First-principles data

ordered Sc$_{0.5}$Al$_{0.5}$N (No. 166) (-0.8% biaxial strain parallel to (0001)) was studied in DFT (PBEsol), where its calculated band gap equals 0.69 eV.
Within hybrid DFT (HSE06), Tl$_{2}$SnAs$_{2}$Se$_{6}$ (No. 147) is found to have a calculated band gap of 1.13 eV. Experimentally, it has a band gap of 1.08 eV (powder, diffuse reflectance).
HoScO$_{2}$Br$_{2}$ (No. 51) was studied in r2SCAN+rVV10 (remark: 4f levels left out), where its calculated band gap equals 4.21 eV.
Within revTPSS, PbOsPAs (P3m1) is found to have a calculated band gap of 0.00 eV.
Within DFT (PBEsol), IrCu (No. 187) is found to have a calculated band gap of 0.00 eV.
Within DFT (PBEsol), ZrMg2 (Fd-3m) (on the lattice of CeMg2) is found to have a calculated band gap of 0.00 eV.
Within DFT (r2SCAN), rock-salt HfC (Fm-3m) (-1% biaxial strain in the (110) plane) is found to have a calculated band gap of 0.00 eV.
PtRhCu$_{2}$ (No. 119) (constrained to the PtAgCu$_{2}$ lattice) was studied in DFT (PBEsol), where its calculated band gap equals 0.00 eV.
lanthanum yttrium oxide (No. 161) was studied in hybrid DFT (HSE06), where its calculated band gap equals 5.74 eV.
Within HSE06@PBE, ordered AlSb$_{0.5}$P$_{0.5}$ (No. 115) is found to have a calculated band gap of 1.23 eV.
CaRh$_{2}$P$_{2}$ (No. 139) (constrained to the BaRh$_{2}$P$_{2}$ lattice) was studied in DFT (r2SCAN), where its calculated band gap equals 0.00 eV.
RuAsTe (No. 14) (start: r²SCAN) was studied in GW (G0W0@r2SCAN), where its calculated band gap equals 1.37 eV.
Within LAK, Nb2ZrN3 (P2/m) (on the lattice of Hf2ZrN3) is found to have a calculated band gap of 0.00 eV.
Within hybrid DFT (HSE06), K$_{4}$HfTe$_{4}$ (No. 62) is found to have a calculated band gap of 3.24 eV.
CsKSnI$_{6}$ (No. 143) was studied in hybrid DFT (HSE06), where its calculated band gap equals 1.16 eV.
antifluorite lithium selenide (No. 225) (+2% [111] uniaxial strain, lateral dimensions fixed) was studied in HSE06@PBE, where its calculated band gap equals 3.77 eV.
Within hybrid DFT (HSE06), Ra$_{3}$SnSeS$_{3}$ (No. 160) is found to have a calculated band gap of 2.21 eV.
Within DFT (r2SCAN), a (001)-oriented film of yttrium monosulfide (around 11 Å in thickness) is found to have a calculated band gap of 0.00 eV.
Within DFT (PBEsol), ReNiAs (F-43m) (on the lattice of ReNiSb) is found to have a calculated band gap of 0.00 eV.
Within hybrid DFT (HSE06), sodium hydrosulfide (No. 44) is found to have a calculated band gap of 4.39 eV.
Within r2SCANh, BiPdO$_{2}$Br (No. 107) is found to have a calculated band gap of 1.35 eV.
rock-salt titanium nitride (-0.5% biaxial strain parallel to (110)) was studied in DFT (PBE), where its calculated band gap equals 0.00 eV. Experiment gives unstrained TiN (rock-salt (B1), Fm-3m) a band gap of 0 eV (a metal, no gap).
Within hybrid DFT (HSE06), SbO(AsO$_{4}$) (No. 15) is found to have a calculated band gap of 4.00 eV.
CaZn$_{2}$As$_{2}$ (No. 164) was studied in DFT (PBE), where its calculated band gap equals 0.47 eV.
Within DFT (r2SCAN), Mn$_{2}$AsF (No. 187) is found to have a calculated band gap of 0.00 eV.
TaSeS3 (P-1) was studied in hybrid DFT (HSE06), where its calculated band gap equals 0.87 eV.
Within optB86b-vdW, PbCdSSe (R3m) is found to have a calculated band gap of 0.54 eV.
As$_{8}$O$_{11}$ (No. 1) was studied in hybrid DFT (HSE06), where its calculated band gap equals 3.58 eV.
Within HSEsol, MgCdSiS4 (I-4) is found to have a calculated band gap of 3.60 eV.
Li$_{2}$CeN$_{2}$ (No. 164) was studied in hybrid DFT (HSE06), where its calculated band gap equals 2.71 eV.
Within DFT (PBEsol), MgZn$_{5}$S$_{6}$ (No. 146) is found to have a calculated band gap of 2.28 eV.
InGa$_{2}$AlP$_{4}$ (No. 6) (+1.5% biaxial strain parallel to (010)) was studied in DFT (PBEsol), where its calculated band gap equals 0.81 eV.